Simulation summary

Formula  Symmetry  Case  Functional  Remark  Average electron effective mass [m0]  experimental value
Ga₃SSeTe  -  2D sheet, +3% biaxial strain in its plane  DFT (LDA)  -  0.16  -
SrGaSiH  P3m1  -  DFT-PBEsol  doubtful: the gap is so narrow that the bands may be inverted  0.29  -
ZnSiN2  P3m1  at 4.5 GPa  DFT (LDA)  -  0.27  -
zinc-blende GaN  F-43m  -  r2SCAN+D3(BJ)  -  0.17  electron mass = 0.15 m_e (zincblende)
AlGaN₂  P3m1, trigonal  +2.4% biaxial strain in the (0001) plane, other dimensions held  DFT-PBEsol  -  0.21  -
CdSeTe₂Zn₂  I4̄m2, tetragonal  -  rSCAN  -  0.11  -
halite (ClNa)  -  at 8 GPa  revPBE  -  0.39  -
Al₂InP₃  I4̄m2, tetragonal  -  DFT-PBEsol  -  0.33  -
BrIPd  Pmn2₁, orthorhombic  -  DFT-r2SCAN  -  1.20  -
BeSTeZn  Cm, monoclinic  -1.6% biaxial strain in the (001) plane  DFT-r2SCAN  -  0.38  -
AlGaP₂  P3m1, trigonal  at 1.5 GPa  DFT-PBE  -  0.29  -
GeSe₆Sn₂  C2/m, monoclinic  -  SCAN  -  0.33  -
CsNaS  P4/nmm  -  DFT-r2SCAN  -  0.63  -
Cl₆Cs₂Se  Fm3̄m, cubic  -  DFT (LDA)  -  0.59  -
MnP₂Si  I4̄2d, tetragonal  -  r2SCAN+rVV10  -  1.17  -
InN₂Sc  R3m, rhombohedral  at 5 GPa  r2SCAN+rVV10  -  0.22  -
K2CdSn  Cmcm  -  r2SCAN+rVV10  -  0.51  -
antifluorite Li₂Te  Fm3̄m, cubic  -  DFT-PBEsol  -  0.35  -
zinc blende SeZn  F4̄3m, cubic  +0.75% biaxial strain in the (001) plane  DFT-PBEsol  -  0.09  unstrained SeZn (F-43m): electron mass = 0.13 m_e
2H-AlN  -  +4.5% biaxial strain in the (0001) plane  DFT-PBE  -  0.27  -
La₂MnNiO₆  I4/m, tetragonal  -  r2SCAN+U  -  1.15  -
CdGe₂MgO₆  R3, rhombohedral  -  DFT-PBEsol  -  0.26  -
BeZnS2  P-4m2  -0.5% uniaxial strain along [100]  DFT-PBEsol  -  0.40  -
CaMg₄Sb₄Sr  C2/m, monoclinic  -  DFT-PBEsol  doubtful  0.29  -
SeSn  Pmn2₁, orthorhombic  -  DFT-r2SCAN  -  0.22  -
HgILuS  Pmmn, orthorhombic  -  r2SCAN+D4  -  0.75  -
HfS₃Zn  Cmc2₁, orthorhombic  -  r2SCAN+rVV10  -  0.84  -
Al₂GaN₃  P6₃mc, hexagonal  +3.6% shear strain between [1-100] and [0001]  GLLB-SC  -  0.27  -
Ge5Si11  Pm  -0.5% biaxial strain in the (001) plane  DFT-PBEsol  -  0.26  -
alpha-AlLiO₂  -  +1.6% biaxial strain in the (11-20) plane  DFT-PBE  -  0.50  -
K4BrCl3  Pm-3m  -  DFT-PBEsol  -  0.42  -
BaAu2GeSe4  I222  -  r2SCAN+rVV10  -  0.47  -